With r2SCAN+rVV10, we obtain for NbSeF2 in P4/mmm a net moment of 0.00 μB per atom.

With r2SCAN+U, we obtain for Mg2NiSbO6 in #11 a net moment of 0.10 μB per atom.

Calculations on MnNiZnCd5 in Amm2 with r2SCAN meta-GGA yield a net moment of 0.46 μB per atom.

With r2SCAN+U, we obtain for Ra2LuMoO6 in #71 a net moment of 0.00 μB per atom.

Calculations on SrGeVO5 in #15 with r2SCAN+U yield a net moment of 0.00 μB per atom.

With r2SCAN meta-GGA, we obtain for Mn3GaC in Pm-3m a net moment of 0.00 μB per atom. When Mn3GaC (Pm-3m) is measured, the saturation moment per atom is 0.852 μB (cubic perovskite, ferromagnetic cubic phase).

Calculations on Sr3Cu4Sb4 in #12 with r2SCAN meta-GGA yield a net moment of 0.00 μB per atom.

With r2SCAN+rVV10, we obtain for V2PTe2 in #166 a net moment of 0.00 μB per atom.

With r2SCAN meta-GGA, we obtain for BiTiS2 in #166 a net moment of 0.00 μB per atom.

Calculations on GdY2As3 in P-3m1 with r2SCAN meta-GGA yield a net moment of 1.17 μB per atom.

With HSE06 hybrid DFT, we obtain for Ba2MnSe4 in #69 (remark: not the ground state) a net moment of 0.00 μB per atom.

With r2SCAN+rVV10, we obtain for CsNbSe2 in #194 a net moment of 0.00 μB per atom.

With r2SCAN+rVV10, we obtain for ordered Mg0.2Cd0.8Se in #82 a net moment of 0.00 μB per atom.

Calculations on Ba3Bi2 in #167 with r2SCAN+rVV10 yield a net moment of 0.00 μB per atom.

With MVS, we obtain for NaMoAl2F6 in #225 a net moment of 0.30 μB per atom.

Calculations on TiCrRuSi in #216 with r2SCAN meta-GGA yield a net moment of 0.50 μB per atom.

Calculations on Hf2TiSi2 in #127 with r2SCAN meta-GGA yield a net moment of 0.00 μB per atom.

With r2SCAN meta-GGA, we obtain for CaLa2BiO6 in #146 a net moment of 0.00 μB per atom.

With r2SCAN+U, we obtain for Ba3MnNb2O9 (barium manganese niobate) in #164 a net moment of 0.00 μB per atom. Experiment gives it a saturation moment per atom of 0.3267 μB (polycrystal, in a saturating field, 1.5 K, dc magnetization up to 35 T).

Calculations on YIn(BO3)2 in #148 with r2SCAN meta-GGA yield a net moment of 0.00 μB per atom.

With r2SCAN meta-GGA, we obtain for LaNbO3 in #2 a net moment of 0.00 μB per atom.

Calculations on In2NpBr4Cl2 in #12 with r2SCAN+U yield a net moment of 0.33 μB per atom.

With PBEsol+SOC, we obtain for ordered MnIn0.5Al0.5 in #123 a net moment of 1.20 μB per atom.

Calculations on Cs2Te2 in #55 with r2SCAN+rVV10 yield a net moment of 0.00 μB per atom.